Computed values

| formula | symmetry | system | functional | remark | result | experimental value |
|---|---|---|---|---|---|---|
| manganese(II) iodide | Pnnm | - | hybrid DFT (HSE06) | - | total magnetic moment per atom 0.0 Bohr magnetons per atom | - |
| AgVOF$_5$ | P4 | - | r2SCAN+U+rVV10 | - | total magnetic moment per atom 0.0 Bohr magnetons per atom | - |
| Sr$_2$Sb$_2$O$_2$Se$_3$ | C2/c | - | hybrid DFT (HSE06) | - | theoretical direct gap E$_g$^dir 1.71 eV | Sr2Sb2O2Se3 (P21/c): optical gap 1.72 eV (at an unstated temperature, by diffuse reflectance, on a powder) |
| CsBrCl$_4$ | I4/mcm | - | r2SCAN+rVV10 | - | mean atomic volume 35 Å3/atom | - |
| Ca2Hf5O12 | P1 | - | DFT (PBE) | - | theoretical density 7.98 g/cm³; crystal binding energy relative to isolated atoms 7.24 eV per atom | - |
| TaNb$_3$ | Fm-3m | - | DFT (PBE) | - | theoretical density 10.50 g/cm³; ΔE vs. competing phases 1 meV/atom; crystal binding energy relative to isolated atoms 7.27 eV per atom; Fermi-level density of states 1.47 per eV per atom | - |
| tritin tetroxide | C2/m | - | optB86b-vdW | - | theoretical density 6.01 g/cm³; ΔE vs. competing phases 57 meV/atom | - |
| Y$_2$B$_2$Cl | P-6m2 | - | DFT (PBE) | - | total magnetic moment per atom 0.0 Bohr magnetons per atom | - |
| Mn$_2$RhP$_2$ | P-4m2 | - | DFT (r2SCAN) | - | theoretical density 6.42 g/cm³; crystal binding energy relative to isolated atoms 4.36 eV per atom; Fermi-level density of states 0.674 per eV per atom | - |
| KPH$_2$ | P2$_1$/m | - | r2SCAN+rVV10 | - | total magnetic moment per atom 0.0 Bohr magnetons per atom | - |
| PtS | P42/mmc | - | a calculation of effective masses (r2SCAN on HSE06's structure, without spin-orbit coupling) | - | average hole effective mass 0.85 m0; conduction-band density of states effective mass 1.11 m0; minimum directional electron effective mass 0.74 m0; largest principal value of the conduction-band effective mass tensor 1.17 m0; energy separation to the next conduction band at the CBM 0.85 eV; hole density-of-states effective mass 3.29 m0 | - |
| rutile magnesium fluoride | - | -1% strain applied along the [001] axis | PET-MAD-S 1.6 (machine-learned potential) | - | energy difference ΔE with respect to the unstrained lattice 0.617 meV/atom; σ (uniaxial, tension positive) -1.801 GPa | - |
| antifluorite magnesium stannide | Fm-3m | at a pressure of 3 GPa | MACE-MPA-0 (machine-learned potential) | - | mean atomic volume 24 Å3/atom | Mg2Sn (Fm-3m) at ambient pressure: volume 25.80 Å³/atom (diffraction) |
| Cs$_2$Ba$_2$Mg$_3$(CO$_3$)$_6$ | R-3 | - | HSE06+D3 | - | mean atomic volume 13 Å3/atom | - |
| YCu2 | Imma | - | DFT (r2SCAN) | - | E$_{form}$ -0.2 eV per atom | - |
| Y2Te3 | P-31m | - | DFT (PBE) | - | theoretical density 4.88 g/cm³; ΔE vs. competing phases 50 meV/atom; crystal binding energy relative to isolated atoms 4.52 eV per atom | - |
| InAlI$_4$ | I4$_1$/a | temperature: 300, bands: hse06, carriers: holes, doping: 19 | r2SCAN's bands fitted to HSE06's (with spin-orbit coupling) | - | E$_g$ used (HSE06+SOC) 2.96 eV | - |
| Rb$_2$GeCl$_2$F$_4$ | I4/mmm | - | DFT (r2SCAN) | - | E$_{form}$ -2.5 eV per atom | - |
| hcp hafnium | P6$_3$/mmc | - | DFT (PBEsol) | - | cell length a 3.156 angstrom; cell parameter along the c axis 4.993 angstrom; theoretical density 13.76 g/cm³; average nearest-neighbor distance 3.091 angstrom; shortest bond length from Hf to its first coordination sphere 3.091 angstrom; maximum first-shell Hf–neighbour separation r$_{max}$ 3.156 angstrom | a = 3.206, c = 5.087 Å (hexagonal), density 13.31 g/cm³ (hexagonal, 298 K) |
| ScP$_2$ | P2$_1$/c | compare: mixture | DFT-LDA | - | LDA equilibrium volume 15.93 Å3/atom; LDA formation energy -1.065 eV per atom | - |
| TaRuRhAl | P4mm | - | PET-OMat-S (machine-learned potential) | - | mean atomic volume 15 Å3/atom | - |
| Nd$_2$Zn$_3$P$_4$ | P6$_3$/mmc | - | r2SCANh | 4f levels left out | theoretical band gap 0.3 eV | - |
| BaPbBr4 | Pmc21 | - | r2SCAN+rVV10 | - | theoretical density 5.75 g/cm³; ΔE vs. competing phases 10 meV/atom; crystal binding energy relative to isolated atoms 3.67 eV per atom | - |
| Cd$_5$HgS$_3$Te$_3$ | P3m1 | Bi substitutional on Te (site 2 of 3), sublattice concentration 1/9 | DFT (PBEsol) | - | energy of substitution 1.7 eV | - |
| chlorine trifluoride | P1 | - | r2SCAN+rVV10 | - | theoretical density 2.47 g/cm³; ΔE vs. competing phases 39 meV/atom; crystal binding energy relative to isolated atoms 1.69 eV per atom | ClF3 (solid, Pnma): density 2.53 g/cm³ (153 K) |
| Pt$_2$Cu$_3$ | P-3m1 | - | EAM (force field) | - | lowest q = 0 optical phonon frequency ν$_{opt}$ (minus sign if imaginary) 68.52 cm⁻¹ | - |
| tungsten disulfide | - | 2D sheet, 2L, θ = 180°, S atop W | DFT-LDA | - | interlayer binding energy E$_b$ of the two sheets 0.204 J/m2 | - |
| anatase (titanium dioxide) | - | - | hybrid DFT (HSE06) | - | theoretical band gap 3.6 eV | band gap 3.3 eV (anatase, 298 K, stated as direct) |
| LaNiSb | P6$_3$/mmc | - | hybrid DFT (HSE06) | - | theoretical band gap 0.0 eV | - |
| LuPtC$_2$ | Amm2 | - | DFT (r2SCAN) | - | total magnetic moment per atom 0.0 Bohr magnetons per atom | - |
| CoTi2 | Fm-3m | - | DFT (PBEsol) | - | lowest q = 0 optical phonon frequency ν$_{opt}$ (minus sign if imaginary) 246.2 cm⁻¹ | - |
| BeSbF$_5$ | Pna2$_1$ | - | r2SCAN+rVV10 | - | theoretical density 4.10 g/cm³; ΔE vs. competing phases 25 meV/atom; crystal binding energy relative to isolated atoms 4.51 eV per atom | - |